First-principles data

Calculations on In$_{2}$HgSe$_{4}$ [I$\bar{4}$] with DD-RSH-CAM with spin-orbit coupling yield a calculated band-gap energy of 1.61 eV. Measurements on it find a band gap of 1.45 eV.
With DFT (r2SCAN), we obtain for AlPd$_{5}$Mg [P4/mmm] an interband ε$_{2}$ at 0.5 eV of 42, an interband ε$_{2}$ at 0.75 eV of 29, an interband ε$_{2}$ at 1 eV of 21, an interband ε$_{2}$ at 1.25 eV of 20, an interband ε$_{2}$ at 1.5 eV of 19 and an interband ε$_{2}$ at 2 eV of 18.
Calculations on SnGe3C6 [I-4m2] with GFN1-xTB (tight binding) yield a bulk elastic modulus of 194 GPa.
With hybrid DFT (HSE06), we obtain for the (101) face of ordered AgIn$_{0.5}$Al$_{0.5}$Se$_{2}$ [I$\bar{4}$] (Se-terminated, with Al, Se and In beneath, from the bulk band edges) a surface electron affinity χ of 4.68 eV.
Calculations on In$_{2}$Au$_{2}$Sc$_{3}$ [Cmmm] with DFT (r2SCAN) yield a rigidity modulus of 36.8 GPa, a tensile modulus of 96.5 GPa, a Poisson's ratio of 0.31, a volumetric mass density of 8.58 g/cm^3, a bulk modulus of 83.7 GPa and a universal elastic anisotropy index of 0.83.
With DFT (r2SCAN), we obtain for Al$_{6}$Rh$_{5}$Ru [Immm] a perceptual lightness L* of 75, an a* of 0.00, a CIELAB yellow-blue coordinate b* of 3 and a metric chroma C*$_{ab}$ of 3.
With r²SCAN+rVV10, we obtain for ZnMnGa4Se8 [P-4] an E$_{form}$ of -0.77 eV per atom.
Calculations on B$_{3}$P$_{2}$N [Cmcm] with PET-OMat-S (machine-learned potential) (remark: doubtful: it includes the strain energy of another functional's geometry) yield an energy relative to the composition-weighted average of BN and BP in their P63/mmc forms of 176.3 meV/atom.
Calculations on substitutional P on the Se site (PSe) (site 4 of 8) in ordered CuGa$_{0.75}$Al$_{0.25}$Se$_{2}$ [P1] (1 in 16) with DFT (r2SCAN) yield a substitution energy of 0.99 eV.
Calculations on PuMgRbBr$_{6}$ [P$\bar{3}$1c] with r²SCAN+U yield a rubidium 4p occupation number per atom of 6.0, a Rb 4p-band center vs. VBM (occupied states) of -9.99 eV, a plutonium 6d occupation number per atom of 1.8, a plutonium 5f occupation number per atom of 5.2, a Pu 5f-band center vs. VBM (occupied states) of -0.58 eV and a bromine 4p occupation number per atom of 5.5.
Calculations on SnRb$_{3}$Br$_{6}$ [R$\bar{3}$] with hybrid DFT (HSE06) yield a calculated band-gap energy of 1.06 eV.
Calculations on Sn$_{4}$Ga$_{4}$Ba$_{3}$ [Immm] with DFT (r2SCAN) yield a tin 5s occupation number per atom of 1.4, an occupied Sn 5s band centre relative to E$_{F}$ of -7.51 eV, a tin 5p occupation number per atom of 3.0 and an occupied Sn 5p band centre relative to E$_{F}$ of -2.82 eV.
With DFT (r2SCAN), we obtain for ordered Cs$_{0.5}$Rb$_{0.5}$NaTiO$_{3}$ [Amm2] (+1.2% uniaxial strain along [100]) a calculated E$_{g}$ (direct) of 4.102 eV.
With hybrid DFT (HSE06), we obtain for P substituting for N (site 2 of 2) in MgCN2 [Pnma] (1 in 16) a lattice constant a of 11.30 Å, a unit-cell edge length b of 3.300 Å, a c lattice constant of 4.829 Å, an average distance from the dopant site to its nearest neighbor of 1.617 Å and a volume change per atom of 6.006 %.
With r²SCAN+rVV10 with HSE06 band edges, we obtain for Li on Cd's site in wurtzite CdSe [P63mc] a (0/1-) defect level above the top of the valence band of 0.10 eV and a (0/1-) defect level below the bottom of the conduction band of 1.49 eV. As measured, CdSe (P63mc) has a defect level above the valence band of 0.109 eV (for Li, acceptor).
With hybrid DFT (HSE06), we obtain for Ti2NiPdSn2 [Pm] a calculated minimum vertical gap between the valence and conduction bands of 0.56 eV, a calculated SOC-corrected band gap of 0.43 eV and a calculated smallest same-k valence-to-conduction gap with SOC of 0.55 eV.